| Crystal | Symmetry | Case | observed | Functional | Result |
|---|---|---|---|---|---|
| brownmillerite-type Sr2In2O5 | - | -1% uniaxial strain along [001] | Sr2In2O5 (Ima2): a = 15.84, b = 6.049, c = 5.81 Å (diffraction, on the paper's own axes) | r2SCAN meta-GGA | lattice parameter a 15.92 Å; length of lattice vector b 6.080 Å; lattice constant c 5.778 Å; crystallographic density Dx 5.759 g cm⁻³; ⟨dNN⟩ 2.162 Å; smallest first-neighbour distance of indium 2.026 Å |
| ordered PbGe0.4Sn0.6 | Imm2 | -1% biaxial strain in the (010) plane | - | MS1 | calculated band gap 0.0 eV |